Calculated properties

compound & symmetry & case & functional & result & experiment \\
\hline
InCrO3 & Pnma & - & r²SCAN+U & maximum local moment m$_{max}$ 2.41 μB; saturation magnetization 0.00 T; E(lowest non-FM order) − E(FM) -17 meV per magnetic atom & ordered moment = 2.5 μB (for Cr, 1.5 K, neutron powder diffraction) \\
brucite MgH$_2$O$_2$ & P$\bar{3}$m1, No. 164 & +0.5% [11$\bar{2}$0] uniaxial strain & PET-OMat-S+D3(BJ) (machine-learned potential) & ΔE vs. the undeformed cell 0.079 meV per atom; uniaxial stress σ (positive in tension) 0.698 GPa & - \\
1T-CoTe$_2$ & - & - & r²SCAN+rVV10 & average volume per atom 22 Å³/atom & CoTe2 (Pnnm): volume = 21.60 Å³/atom (diffraction) \\
AuCu3-type ScPd$_3$ & - & - & PBEsol & formation energy from the elements -0.9 eV per atom & - \\
Na$_2$TlSbTe$_4$ & I$\bar{4}$2m, No. 121 & - & r²SCAN+rVV10 & theoretical density 5.61 g/cc; cohesive energy 2.68 eV per atom & - \\
CoFe4GaO8 & P21 & - & r²SCAN+U & theoretical density 5.37 g/cc; energy above the lowest-energy combination of other phases 7 meV per atom & - \\
CrMoCl$_6$ & P$\bar{3}$1m, No. 162 & - & PBE & theoretical density 2.35 g/cc; energy above the lowest-energy combination of other phases 17 meV per atom; cohesive energy 3.43 eV per atom & - \\
Sr$_2$Cd & I4/mmm, No. 139 & - & r2SCAN & average volume per atom 40 Å³/atom & - \\